First-principles data

[r²SCAN+rVV10 with HSE06 band edges] SnO2(100)/MgWO4(010) interface: band offset VBM(SnO2) − VBM(MgWO4) = -0.263 eV, band offset CBM(SnO2) − CBM(MgWO4) = -2.22 eV
[r2SCAN] RhNbB3 (space group Cmcm): density of states at the Fermi level = 0.23 per eV per atom
[r2SCAN] ZrCrAgS4 (space group P2/m): principal component of the electric field gradient at the chromium site = 1.21 ×10²¹ V/m², quadrupole asymmetry parameter for chromium = 0.26, size of the Cr NMR quadrupolar coupling C_Q = 4.37 MHz, max. NQR freq. (Cr) = 2.21 MHz, principal component of the electric field gradient at the zirconium site = -1.54 ×10²¹ V/m², quadrupole asymmetry parameter for zirconium = 0.82
[r2SCAN] BaMgAu4Ga2 (space group R-3m): Im ε_inter at ħω = 3 eV = 8.9, Im ε_inter at ħω = 5 eV = 4.2
[r2SCAN] Tc2AcGe2 (space group I4/mmm): ΔE_f = -0.43 eV per atom
[r²SCAN+rVV10] NbCuCs2Se4 (space group Fddd): density of states effective mass for electrons = 3.0 m0, conduction-band effective DOS at 300 K = 1.3e+20 cm^-3, energy difference between the first and second conduction bands = 0.00 eV, hole effective mass = 2.4 m0, density of states effective mass of holes = 6.6 m0, N_V (300 K) = 4.2e+20 cm^-3
[r²SCAN+rVV10] Ba8H2As4O (space group I4/mmm): formation energy relative to the convex hull = 18 meV/atom, cohesive energy (E_coh) = 3.93 eV per atom, ρ_calc = 5.14 g/cm3
[r2SCAN] SrSiS3 (space group C2/m): r2SCAN band gap without spin-orbit coupling = 3.04 eV
[r2SCAN] ScSe1−xAsx (x = 0.267) (space group Fm-3m), random mixed crystal: average nearest-neighbor distance d(Sc–Se) = 2.75 angstrom, average nearest-neighbor distance d(Sc–As) = 2.68 angstrom
[r2SCAN] AuPtNb6 (space group Pm-3): avg. Bader charge (Nb) = 0.65 e, avg. Bader charge (Pt) = -2.06 e, avg. Bader charge (Au) = -1.83 e
[r²SCAN+SOC] half-Heusler BiNiY (space group F-43m) (remark: The undoped crystal's own electrons and holes change the coefficient by 10 μV/K or more up to 10¹⁸ per cm³ at 300 K, up to 10¹⁹ at 600 K and up to 10²⁰ at 900 K, and the second set's often at heavier doping and lower temperature too. Those values, of which some even have their sign reversed, hang on the gap, and on giving electrons and holes the same relaxation time. HSE06 gives these bands a gap of 0.17 eV): Seebeck coefficient at zero doping and 300 K with 1/τ(E) ∝ DOS(E) = 358 μV/K, Seebeck coefficient at zero doping and 600 K with 1/τ(E) ∝ DOS(E) = 190 μV/K, Seebeck coefficient at zero doping and 900 K with 1/τ(E) ∝ DOS(E) = 128 μV/K
[r2SCAN] Ni6MgGe6 (space group P6/mmm): incompressibility = 147 GPa
[r2SCAN] Ag4Mg2Ca3 (space group C2/m): absorption cross section per particle volume (C_abs/V) for a small sphere immersed in water, 400 to 700 nm = 36 μm²/μm³, absorption cross section per particle volume (C_abs/V) for a small sphere immersed in water, 700 to 1350 nm = 3.7 μm²/μm³
[evGW0@r²SCAN] MgNaSb (space group P4/nmm): theoretical electronic band gap = 1.98 eV
[r2SCAN] Mg5Ge2Bi2 (space group Cmce): absorption cross section per particle volume (C_abs/V) for a small sphere immersed in water, 400 to 700 nm = 9.8 μm²/μm³, absorption cross section per particle volume (C_abs/V) for a small sphere immersed in water, 700 to 1350 nm = 3.9 μm²/μm³
[r2SCAN] ZnBa3Si2 (space group P21/c): energy separation ΔE to the next valence band = 0.03 eV
[HSE06] BiTl3Se4 (space group R-3m): theoretical electronic band gap = 0.19 eV
[r²SCAN with HSE06 band edges] α-bismuth oxide (space group P21/c), substitutional zirconium impurity at the bismuth site (Zr_Bi), site 4e at 0.46 0.54 0.72, in the growth that favours it most (remark: further charges may be stable): defect formation energy with E_F halfway between the VBM and CBM = 0.85 eV
[HSE06] Pd2Pt5Fe5, (100) thin film, about 12 Å thick (on the ordered crystal's own axes): magnetic moment per atom = 1.60 μ_B/atom
[r2SCAN] TlVO3 (thallium metavanadate) (space group Pbcm): m_e* along b = 3.8 m0, m_e*[001] = 5.5 m0, electron effective mass along a = 27 m0
[r2SCAN] Ag2PdO2 (space group Immm): unit cell dimension a = 3.014 angstrom, b-axis lattice constant = 4.557 angstrom, c-axis lattice parameter = 9.933 angstrom; vs experiment: a = 3.008, b = 4.555, c = 9.898 Å (diffraction, on the paper's own axes)
[AMSET without the carriers' screening of phonons (r²SCAN's bands fitted to HSE06's, with spin-orbit coupling)] CuGa2AsS2 (space group I-4m2): Fröhlich scattering fraction for electrons in the impurity-free crystal at 600 K = 95 %, AMSET n-type PF_best/PF_worst at 600 K and the optimal doping for the best axis = 1.2, n-type PF_max at 600 K (AMSET, best axis) = 8.6 μW/(cm K²), n-type electrical conductivity from AMSET at a carrier density of 10¹⁹ cm⁻³ and T = 600 K = 261 S/cm, μ_e (n = 10¹⁹ cm⁻³, 600 K, AMSET) = 163 cm2/V·s
[PBEsol] Zr3Ca4O10 (space group I4/mmm): cell volume per atom = 13.9 Å^3/atom
[r2SCAN] RbZn4B3O9 (space group P2/c): electron Fröhlich parameter α_e = 3.00, polaron binding energy E_pol (electron) = 137 meV, m*_pol (electron) = 0.88 m0, mean energy of the longitudinal polar phonons = 44 meV
[r2SCAN] CoPTe (space group Pmn21): N(E_F) including spin-orbit coupling = 0.10 per eV per atom
[r2SCAN] Ti6Ge2As (space group P-62m): principal component of the electric field gradient at the germanium site = 7.09 ×10²¹ V/m², quadrupole asymmetry parameter for germanium = 0.00, size of the Ge NMR quadrupolar coupling C_Q = 33.6 MHz, max. NQR freq. (Ge) = 5.60 MHz, principal component of the electric field gradient at the arsenic site = -5.89 ×10²¹ V/m², quadrupole asymmetry parameter for arsenic = 0.00
[HSE03] InSeO3F (space group P21/m): theoretical electronic band gap = 4.16 eV
[r²SCAN with HSE06 band edges] Sc2TeO6 (scandium tellurate) (space group P42/mnm), vacancy on the scandium sublattice (V_Sc), in the growth that favours it most (remark: further charges may be stable): formation energy at the VBM for charge state +3 = 5.30 eV, formation energy at the VBM for charge state +1 = 5.50 eV, formation energy at the VBM for charge state 0 = 6.62 eV, formation energy at the VBM for charge state -1 = 7.96 eV, formation energy at the VBM for charge state -2 = 8.64 eV, formation energy at the VBM for charge state -3 = 10.07 eV
[r2SCAN] GaIn3La2 (space group Pmm2): mean Bader atomic volume of lanthanum = 26.0 Å^3, mean Bader atomic volume of indium = 30.5 Å^3, mean Bader atomic volume of gallium = 26.2 Å^3
[r²SCAN+rVV10] 58.6HfO2·14.9Al2O3·26.4TiO2 glass (remark: a learned potential made the glass; this method failed its lab check; its conductivities tend to be low): κ_AF at 300 K = 0.872 W/m-K, thermal diffusivity coefficient at 300 K = 0.346 mm²/s
[r2SCAN] InScS2 (space group P63/mmc), -3% biaxial strain in the (0001) plane: ΔE vs. the undeformed cell = 15.02 meV/atom, mean biaxial stress (tension positive) = -3.736 GPa
[r²SCAN with HSE06 band edges] ScBa2O3F (space group I4mm), oxygen antisite on the fluorine site (O_F), in the growth that favours it most (remark: further charges may be stable): defect formation energy with E_F halfway between the VBM and CBM = -1.12 eV